DFT results

At the hybrid DFT (HSE06) level, MgSr₅S₆ [C2/m] (ε_[010] = +2.4%, uniaxial) (remark: without LO-TO splitting) shows a highest-frequency Γ mode without LO–TO splitting of 261 1/cm. According to HSE12, MoC [Cmcm] (remark: without LO-TO splitting) has a highest-frequency Γ mode without LO–TO splitting of 570 1/cm. At the DFT-PBEsol level, zincblende CdO (P = 3 GPa) (remark: without LO-TO splitting) shows a highest-frequency Γ mode without LO–TO splitting of 356 1/cm. In the lab, CdO (rocksalt, Fm-3m) at ambient pressure shows a highest zone-centre phonon of 262 cm⁻¹ (infrared measurements). According to DFT (r2SCAN), AlScLa₂O₆ [P2₁/c] (remark: without LO-TO splitting) has a highest-frequency Γ mode without LO–TO splitting of 720 1/cm. At the r2SCAN+rVV10 level, C₄H₄Li₂O₆ [Cc] (remark: without LO-TO splitting) shows a highest-frequency Γ mode without LO–TO splitting of 3101 1/cm. According to r2SCANh, RbN₃ [P4/mmm] (remark: without LO-TO splitting) has a highest-frequency Γ mode without LO–TO splitting of 2164 1/cm. Experimentally, RbN3 (I4/mcm) has a highest zone-centre phonon of 2008 cm⁻¹ (infrared). According to DFT-PBEsol, HgCdMg₂Se₄ [Pm] (+1.5% biaxial strain in (100), no Poisson relaxation) (remark: without LO-TO splitting) has a highest-frequency Γ mode without LO–TO splitting of 285 1/cm. At the DFT-PBEsol level, 2H-Si (biaxial ε∥ = +3%, (101̄0) plane) (remark: without LO-TO splitting) shows a highest-frequency Γ mode without LO–TO splitting of 486 1/cm. In experiments on unstrained Si (4-layer polytype, P63/mmc), the highest zone-centre phonon is 516 cm⁻¹ (powder, Raman at room temperature).